First-principles data

Task: estimate the DFT (r2SCAN) result for orthorhombic Ni<sub>3</sub>P (trinickel phosphide) in #63.
Answer: K<sub>0</sub> 220 GPa
Measurements on Ni3P (I-4) find a bulk modulus of 195 GPa (295 K, synchrotron XRD in a diamond anvil cell with neon).